First-principles data

Formula; Space group; System; measured; Method; Remark; Result
tetragonal Rh2CoSn; #139; -; -; DFT-r2SCAN; -; "αV/3 at 300 K 19.3 ×10⁻⁶ K⁻¹; mean Gruneisen coefficient γ(300 K) 2.04; (∂P/∂T)_V at 300 K 5.5 MPa/K; ZPE-induced relative change in equilibrium volume 0.46 % of volume; volume V at T = 300 K 14.94 A^3/atom; mass density at 300 K 10.65 g cm⁻³"
rhombohedral Ca3Pt8Cu; #160; -; -; DFT-r2SCAN; -; "absorption cross section per unit volume of a small sphere in water from 400 to 700 nm 18 μm²/μm³; absorption cross section per unit volume of a small sphere in water from 700 to 1350 nm 4.6 μm²/μm³"
monoclinic V2CrNi6; #12; -; -; DFT-r2SCAN; -; magnetization M 0.0 μ_B/atom
CaCoTi(PO4)3; R3c; -; -; DFT-r2SCAN; -; "largest local moment 2.99 μ_B; spontaneous magnetization 0.00 T; FM stabilisation energy against the most favourable competing order -37 meV per magnetic atom"
Sc3Ni8Zn; R3m; -; -; DFT-r2SCAN; -; "C11 259 GPa; C12 120 GPa; C13 103 GPa; C33 272 GPa; C44 59.8 GPa; C14 -14.1 GPa"
HfAuIn; F-43m; electrons; -; HSE06 + SOC; -; "thermopower at 900 K for a doping level of 1e+18 cm⁻³ -208 uV/K; thermopower at 900 K for a doping level of 1e+19 cm⁻³ -307 uV/K; thermopower at 900 K for a doping level of 1e+20 cm⁻³ -242 uV/K; thermopower at 900 K for a doping level of 1e+21 cm⁻³ -91 uV/K"
monoclinic Sc4InGaN6; #12; -; -; DFT-PBEsol; -; E_form -1.3 eV atom⁻¹
LiZnBeAlS4; I-4; -; -; DFT-r2SCAN; -; "volumetric mass density 2.72 g cm⁻³; E_compound − E_competing phases 26 meV atom⁻¹; atomisation energy per atom 4.04 eV atom⁻¹"
tetragonal La2PtCu3Al4; #115; -; -; DFT-r2SCAN; -; "absorption cross section per unit volume of a small sphere in water from 400 to 700 nm 24 μm²/μm³; absorption cross section per unit volume of a small sphere in water from 700 to 1350 nm 5.7 μm²/μm³"
SrMgZn; P-62m; -; -; DFT-r2SCAN; -; "4d-projected local density of states at the Fermi level per eV per strontium atom 1.02; 3d-projected local density of states at the Fermi level per eV per zinc atom 0.004"
orthorhombic MoSSe; #51; nanosheet, thickness 1 layer; -; r²SCAN+rVV10; doubtful: it includes the strain energy of another functional's geometry; E_form -0.8 eV atom⁻¹
orthorhombic WCo5; #65; ε_biax = +2.4% in the (001) plane, all other strains zero; -; PBEsol+DMFT; -; "largest paramagnetic-state d-shell local moment at long times 0.487 μ_B; largest instantaneous d-electron local moment 1.536 μ_B; quasiparticle mass enhancement 1.748"
triclinic C4H5NO4Se; #2; uniaxial [010] strain of +1.6%; -; r²SCAN+D3(BJ); -; mean atomic volume 10 A^3/atom
open-framework silicon (Si24); #63; -; -; r²SCAN + SOC; The undoped crystal's own electrons and holes change the coefficient by 10 μV/K or more up to 10¹⁹ per cm³ at 900 K, and the second set's often at heavier doping and lower temperature too. Those values hang on the gap, and on giving electrons and holes the same relaxation time. r2SCAN usually makes a gap too narrow. HSE06 gives these bands a gap of 1.03 eV; "undoped conductivity σ along lattice vector a divided by scattering time τ at 600 K 0.025 ×10¹⁸ per Ω m s; undoped conductivity σ along lattice vector a divided by scattering time τ at 900 K 0.40 ×10¹⁸ per Ω m s; intrinsic electrical conductivity in the b direction divided by the relaxation time at 600 K 0.0057 ×10¹⁸ per Ω m s; intrinsic electrical conductivity in the b direction divided by the relaxation time at 900 K 0.091 ×10¹⁸ per Ω m s; conductivity-to-relaxation-time ratio (undoped, c direction, 600 K) 0.0018 ×10¹⁸ per Ω m s; conductivity-to-relaxation-time ratio (undoped, c direction, 900 K) 0.033 ×10¹⁸ per Ω m s"
rhombohedral VRuCoSi3; #160; -; -; SevenNet-l3i5 (machine-learned potential); without LO-TO splitting; maximum zone-center phonon frequency (no LO-TO splitting) 331 1/cm
tetragonal La2Ni4Si3P; #99; -; -; DFT-r2SCAN; -; "real part of the dielectric function at 633 nm 3.5; imaginary part of the dielectric constant at a wavelength of 633 nm 14"
Y5CTe5; C2/m; -; -; r²SCAN+rVV10; -; "principal EFG component Vzz at the C site 2.20 ×10²¹ V/m²; EFG asymmetry (C) 0.27"
SrTe (100) (Fm-3m) covered by V2C (111) (Pbcn); -; -; -; r²SCAN+rVV10; -; "shortest distance across the interface 2.71 Å; interface dipole potential 0.764 eV"
orthorhombic Mg4InSn3; #47; -; -; DFT-r2SCAN; -; "5s-projected local density of states at the Fermi level per eV per indium atom 0.12; 5p-projected local density of states at the Fermi level per eV per indium atom 0.41; 5s-projected local density of states at the Fermi level per eV per tin atom 0.071; 5p-projected local density of states at the Fermi level per eV per tin atom 0.44"
cubic ZrHg3; #221; -; -; PBEsol + SOC; -; energy below which phonons contribute half of the electrical resistivity at 77 K 7.3 meV
orthorhombic CaZn5Ga7; #44; -; -; DFT-r2SCAN; -; "Zn 3d PDOS per atom integrated over occupied states 9.9; Zn 3d-band center vs. EF (occupied states) -8.10 eV; Ga 4s PDOS per atom integrated over occupied states 1.4; Ga 4s-band center vs. EF (occupied states) -6.07 eV; Ga 4p PDOS per atom integrated over occupied states 2.5; Ga 4p-band center vs. EF (occupied states) -4.15 eV"
orthorhombic Tb3WB7; #63; -; -; r²SCAN + SOC; The undoped crystal's own electrons and holes change the coefficient by 10 μV/K or more up to 10²¹ per cm³ at 300 K, up to 10²¹ at 600 K and up to 10²¹ at 900 K, and the second set's often at heavier doping and lower temperature too. Those values, of which some even have their sign reversed, hang on the overlap, and on giving electrons and holes the same relaxation time. r2SCAN can close a real gap. In the DFT code and without spin-orbit coupling, HSE06 gives these bands no gap; "S_undoped(300 K) with DOS scattering -6 uV/K; S_undoped(600 K) with DOS scattering -4 uV/K; S_undoped(900 K) with DOS scattering -6 uV/K"
orthorhombic Mn2Cd5Ga; #55; keeping the Mn2Zn5Ga lattice; -; r²SCAN+rVV10; -; magnetization M 0.7 μ_B/atom
orthorhombic Ba2NiSn3; #69; -; -; DFT-r2SCAN; -; DOS at EF with SOC 0.64 per eV per atom
LaTaON2; Fmmm; -; LaTaON2 (monoclinic perovskite, C2/m): band gap 1.95 eV (powder, UV-vis diffuse reflectance); GW (G0W0@r²SCAN); -; computed band gap Eg 1.6 eV
tetragonal Cs5AgCl4; #139; keeping the Cs5AgBr4 lattice; -; DFT-r2SCAN; -; "lowest zone-centre optic mode frequency (negative when imaginary) 17.08 1/cm; average electronic part of the relative permittivity 2.663; directionally averaged long-wavelength refractive index 1.632"
monoclinic K2YPuTe4; #10; -; -; r²SCAN+rVV10; -; conduction-band effective mass 22.00 m0
rhombohedral perovskite lanthanum aluminate; -; hafnium–nitrogen defect pair (Hf_Al–N_O); -; DFT-r2SCAN; -; "association energy ((Hf_Al-N_O)²⁺ formed from Hf_Al⁺ + N_O⁺, positive if bound) -0.30 eV; association energy ((Hf_Al-N_O)⁰ formed from Hf_Al⁺ + N_O⁻, positive if bound) 0.45 eV"
TiNbMoCu; F-43m; +1% biaxial strain in the (001) plane; -; DFT-HSE06; -; lowest zone-centre optic mode frequency (negative when imaginary) 171.1 1/cm
rock-salt magnesium sulfide; #225; -; formation enthalpy -347 kJ/mol (298 K); PET-MAD (a learned potential that was trained on r²SCAN), at its own relaxed structure and not DFT's; -; E_form -1.7 eV atom⁻¹
diyttrium carbide; -; (10-11) slab, approx. thickness 9 Å, Lu instead of the outermost Y; -; DFT-HSE06; -; E_vac − EF 2.9 eV
Cr2VS4; C2/m; -; -; DFT-r2SCAN; -; "energy above the hull (EAH) 0.0 meV atom⁻¹; atomisation energy per atom 4.51 eV atom⁻¹; volumetric mass density 4.01 g cm⁻³"